First-principles data

ZrMo2SiC4 (P3m1)
functional: DFT (LDA)
density of states within about 0.2 eV of the Fermi level: 0.345 states/eV per atom

rhombohedral ZnAl2Se4 (R-3m)
functional: MACE-MPA-0+D3(BJ) (machine-learned potential)
volume: 23.2 Å³/atom
measured: ZnAl2Se4 (I-4): volume = 23.58 Å³/atom (diffraction)

trigonal KCr(SO4)2 (P-3)
functional: r2SCAN+U
elastic constant (C11): 97.2 GPa
elastic constant (C12): 6.5 GPa
elastic constant (C13): 16.6 GPa
elastic constant (C33): 31.2 GPa
elastic constant (C44): 25.0 GPa
elastic constant (C14): 3.6 GPa

monoclinic Na3Cr2ZrTe6 (C2/m)
functional: r2SCAN+rVV10
quadrupole coupling size (Zr): 1.91 MHz
highest NQR line (Zr): 0.569 MHz

α-Ti (P63/mmc)
functional: revTPSS
lattice constant a: 2.913 Å
lattice constant c: 4.616 Å
measured: a = 2.95, c = 4.684 Å (α, hP2, 298 K)

rhombohedral Y3Ag3SbS8 (R-3m)
functional: DFT-r2SCAN
energy of formation: -1.25 eV/atom

CrRhAs (P-62m)
functional: DFT-r2SCAN
interband ε2 (3 eV): 14
interband ε2 (5 eV): 7.6

CsPbPuI6 (P312)
functional: r2SCAN+U
nearest neighbours (Pu–I): 3.12 Å
nearest neighbours (Pb–I): 3.24 Å
nearest neighbours (Cs–I): 3.87 Å

trigonal TbCrTeO6 (P-31c)
functional: r2SCAN+U
Curie Weiss temperature without 4f moments: -30 K

monoclinic Ba3AuO (C2/m)
functional: r2SCAN+rVV10
mean interband ε2 from 800 to 2500 nm: 18

La3Ru2Sn7 (Cmmm)
functional: DFT-r2SCAN
bulk modulus: 80 GPa

rhombohedral Zn3In2O6 (R3m), -1.5% (0001) biaxial strain
functional: DFT (LDA)
volume: 12.3 Å³/atom

orthorhombic La3In5 (Cmcm), (110) surface, outermost layer In, subsurface In and 2 La
functional: DFT-r2SCAN
tensile surface stress averaged over directions: 0.3 N/m

cubic Y12Co6Si (Im-3)
functional: DFT-r2SCAN
mean Bader charge (Y): 1.25 e
mean Bader charge (Co): -1.85 e
mean Bader charge (Si): -2.41 e

Cr4V16AsTe15 (Pm)
functional: DFT-r2SCAN
volume: 21.7 Å³/atom

orthorhombic Nb6RhPt5 (Immm)
functional: DFT-r2SCAN
elastic constant (C11): 332 GPa
elastic constant (C12): 166 GPa
elastic constant (C13): 231 GPa
elastic constant (C22): 438 GPa
elastic constant (C23): 166 GPa
elastic constant (C33): 332 GPa

monoclinic CuAu8Zn2 (C2/m)
functional: DFT-r2SCAN
colour CIELAB (L*): 87
colour CIELAB (a*): 6
colour CIELAB (b*): 18
colour CIELAB (C*): 19

orthorhombic ScMoN3 (Ama2), +3% (100) biaxial strain
functional: DFT-r2SCAN
calculated band gap: 1.08 eV

α-quartz SiO2 (P3221), Al atom occupying a Si lattice site paired with an interstitial Cu atom (Al_Si–Cu_i)
functional: PBE0
binding energy (positive if they attract) (Al_Si(-1) + Cu_i(+2) → Al_Si–Cu_i(+1)): 2.72 eV
binding energy (positive if they attract) (Al_Si(-1) + Cu_i(+1) → Al_Si–Cu_i(0)): 1.46 eV

cubic OsAl (Pm-3m)
functional: DFT-r2SCAN
tensile strain at the peak stress: 14 %
ideal tensile strength along c: 24.2 GPa

tetragonal Hf2SiAs3 (P-4m2), (001) surface
functional: DFT-r2SCAN
remark: on (001), C next to Hf, O to As
barrier to splitting adsorbed CO2 in r2SCAN: 2.21 eV
barrier to splitting gaseous CO2 in r2SCAN: 2.098 eV
transition-state energy for splitting CO2 in r2SCAN: 2.10 eV

orthorhombic LaCo2PN (Cmcm)
functional: r2SCAN+SOC
magnetic anisotropy constant: 0.29 MJ/m³
magnetic anisotropy energy: 0.062 meV per magnetic atom

TaNb14Rh (Cmmm)
functional: DFT-r2SCAN
width of hyperbolic range: 0.00 eV
mean interband ε2 from 800 to 2500 nm: 44

tetragonal Mn2FeAlC (P4/mmm)
functional: DFT-r2SCAN
bulk modulus: 137 GPa